Simulation summary

Q: What does DFT-HSE06 give for NaRhSe2 [P-3m1]?
A: The calculated band gap is 1.58 eV.

Task: estimate the DFT-HSE06 result for Bi2Ru2O7 [Fd-3m].
Answer: calculated band gap 0.77 eV

Q: What does r2SCAN+rVV10 give for TiNi5Al4 [P4/mmm]?
A: The calculated band gap is 0.00 eV.

Q: What does DFT (LDA) give for IrGe [Pnma] (3 GPa)?
A: The calculated band gap is 0.00 eV.
In the lab, IrGe (Pnma) at ambient pressure shows a band gap of 0 eV (a metal, no gap).

Q: What does DFT-r2SCAN give for ScMn6AlGe5 [P-6m2]?
A: The calculated band gap is 0.00 eV.

Q: What does HISS give for Yb2Ni4AsP3 [Amm2]?
A: The calculated band gap is 0.00 eV.

Q: What does DFT-HSE06 give for RbNaAuH3 [P6_3/mmc]?
A: The calculated band gap is 2.81 eV.

Task: estimate the B3PW91 result for In2Si2S3O3 [P1] (uniaxial strain ∥ [001]: +2%).
Answer: calculated band gap 3.11 eV

Q: What does DFT-HSE06 give for RbPd(SO4)2 [P-1]?
A: The calculated band gap is 1.19 eV.

Task: estimate the DFT-HSE06 result for HgGeSe [P3m1].
Answer: calculated band gap 0.00 eV

Task: estimate the DFT-HSE06 result for Li2TlVSe4 [I-42m].
Answer: calculated band gap 1.45 eV

Task: estimate the DFT-PBEsol result for Ti2MoVN4 [P3m1].
Answer: calculated band gap 0.00 eV

Q: What does DFT-HSE06 give for C13H8Br2O [Ccc2]?
A: The calculated band gap is 3.79 eV.

Task: estimate the DFT-HSE06 result for HfSnO3 [R-3].
Answer: calculated band gap 3.30 eV

Q: What does DFT-HSE06 give for Pt2RhIn [I-4m2]?
A: The calculated band gap is 0.00 eV.

Task: estimate the DFT-HSE06 result for Zn3MnS4 [P-4m2].
Answer: calculated band gap 3.48 eV

Task: estimate the DFT-HSE06 result for TmAgSi [P-62m] (remark: 4f levels left out).
Answer: calculated band gap 0.00 eV

Task: estimate the SOGGA result for Ag2CdSiSe3Te [Cm] (+3% biaxial strain in (100), no Poisson relaxation).
Answer: calculated band gap 0.16 eV

Task: estimate the DD-RSH-CAM result for Ca2BiSbO6 [R3].
Answer: calculated band gap 4.62 eV

Task: estimate the DFT-HSE06 result for Mg4NiO5(1 0 0) surface [C2/m] (17.1 Å thin film).
Answer: calculated band gap 0.47 eV

Q: What does HSE06+D3 give for C22H18N4O6S2 [P2_1/c] (under uniaxial strain of +1.5% in the [100] direction, other dimensions fixed)?
A: The calculated band gap is 2.08 eV.

Task: estimate the DFT-HSE06 result for In2Cu2Sn3 [I4/mmm] (at the lattice parameters of In2Au2Sn3).
Answer: calculated band gap 0.00 eV

Q: What does DFT-HSE06 give for Gd2CN2O2 [P-3m1]?
A: The calculated band gap is 4.99 eV.

Task: estimate the DFT-HSE06 result for La2YBi3 [P-3m1].
Answer: calculated band gap 0.00 eV